DFT results

When Li2SO4·H2O (P21) is calculated with r²SCAN+rVV10, the volume per atom is 10 A^3/atom. Experiment gives it a volume of 10.33 Å³/atom (diffraction).